When alpha-Ta2C [P-3m1] is calculated with optB88-vdW, the V/N is 14.0 Å³/atom. When it is measured, the volume is 13.77 Å³/atom (293 K, diffraction). We ran PBE on RhNi₂Te₂ [P2₁/m, no. 11] and found that its V/N is 18.5 Å³/atom. When NbK₂SbO₆ [Fm3̄m, no. 225] is calculated with PBE, the V/N is 13.0 Å³/atom. When zincblende BeSe is calculated with MS2, the V/N is 17.0 Å³/atom. We ran GFN1-xTB (tight binding) on anatase TiO2 [I41/amd] (+1% biaxial strain in the (001) plane) and found that its V/N is 10.2 Å³/atom. In the lab, unstrained TiO2 (I41/amd) shows a volume of 12.01 Å³/atom (diffraction). When tetragonal YC₂ [I4/mmm, no. 139] is calculated with SevenNet-0 (machine-learned potential), the V/N is 14.1 Å³/atom. In the lab, YC2 (I4/mmm) shows a volume of 13.95 Å³/atom (diffraction). When beta-HfNBr is calculated with rev-vdW-DF2, the V/N is 18.5 Å³/atom. Experiment gives HfNBr (Pmmn) a volume of 21.12 Å³/atom (diffraction). When Be₅Fe [F4̄3m, no. 216] is calculated with r²SCAN, the V/N is 8.4 Å³/atom. When half-Heusler NiScSb (under biaxial strain of +2.25% in the (001) plane) is calculated with PET-OMAD-S+D3(BJ) (machine-learned potential), the V/N is 18.2 Å³/atom. When MoWGe [I4̄m2, no. 119] is calculated with PBEsol, the V/N is 16.6 Å³/atom. We ran r2SCAN+rVV10 on KLiCdSe2 [P3m1] and found that its V/N is 25.7 Å³/atom. We ran PBEsol on ceria (CeO₂) (under biaxial strain of -1% in the (001) plane) and found that its V/N is 12.9 Å³/atom. Experiment gives unstrained CeO2 (Fm-3m) a volume of 13.18 Å³/atom (298 K, diffraction). When Mn₂KO₄ [C2/c, no. 15] is calculated with r2SCAN+U, the V/N is 12.3 Å³/atom. When ideal beta-cristobalite GeO₂ is calculated with MACE-MPA-0 (machine-learned potential), the V/N is 21.4 Å³/atom. Experimentally, GeO2 (P42/mnm) has a volume of 9.26 Å³/atom (diffraction). When Be [P63/mmc] is calculated with PET-OMAD-S (machine-learned potential), the V/N is 7.8 Å³/atom. When it is measured, the volume is 8.11 Å³/atom (diffraction). We ran r²SCAN on ULuBa₂O₆ [Fm3̄m, no. 225] and found that its V/N is 16.3 Å³/atom.